Experimental results

composition & method & conventional cell volume [Å³] \\
\hline
Ag2Te (isometric high-temperature form, face-centered, Fm-3m, Z = 4, above 149.5 C) & experiment & 283.9 \\
Nd2MoSe2O10 (P-1, Z = 2, 293 K, diffraction) & experiment & 433.9 \\
KH2SeNO3 (P21/c, Z = 4, 298 K, diffraction) & experiment & 441.4 \\
FeSi2 (α, P4/mmm, Z = 1) & experiment & 36.83 \\
YbAgGe (hexagonal ZrNiAl-type, P-62m, Z = 3, 300 K, diffraction) & experiment & 178.2 \\
Pu5Pt3 (P63/mcm, 16 atoms per cell, diffraction) & experiment & 380.5 \\
H7C3N (P21/c, 44 atoms per cell, 220 K, diffraction) & experiment & 360.1 \\
GaMo4Se4Te4 (F-43m, Z = 4, diffraction) & experiment & 1198 \\
VC (Fm-3m, 8 atoms per cell, neutron powder diffraction) & experiment & 72.15 \\
ScTaN2 (ScMN2-type (inverse MAX phase), P63/mmc, 8 atoms per cell, powder X-ray diffraction) & experiment & 85.33 \\
C2H3O2N5 (Iba2, 96 atoms per cell, 293 K, diffraction) & experiment & 968.9 \\
YBi2BrO4 (P4/mmm, 8 atoms per cell, diffraction) & experiment & 136.8 \\
ZnS (P63mc, Z = 2, powder, X-ray diffraction) & experiment & 79.31 \\
MoHC2O3Cl6 (P-1, 26 atoms per cell, 100 K, diffraction) & experiment & 509.2 \\
C10H5IO3 (P-1, 38 atoms per cell, 100 K, diffraction) & experiment & 444.3 \\
C2H6AlCl3Se (Pbcm, 52 atoms per cell, single crystal, 100 K, single-crystal X-ray diffraction) & experiment & 819.5 \\
H3C5SBrO (P21/c, 44 atoms per cell, 100 K, diffraction) & experiment & 600 \\
YbBiPt (F-43m, Z = 4, powder) & experiment & 285.4 \\
Al2Gd3 (Al2Zr3 type, P42/mnm, 20 atoms per cell) & experiment & 528 \\
LaS (Fm-3m, 8 atoms per cell) & experiment & 200.6 \\
Cu2Cd (MgNi2 type, P63/mmc, Z = 8) & experiment & 350.1 \\
TiH2 (CaF2 type, Fm-3m, Z = 4) & experiment & 88 \\
Dy4Mo4O11 (Pbam, Z = 4, 293 K, diffraction) & experiment & 962.4 \\
BiAlO3 (trigonal, R3c, hexagonal axes, 30 atoms per cell) & experiment & 335.1 \\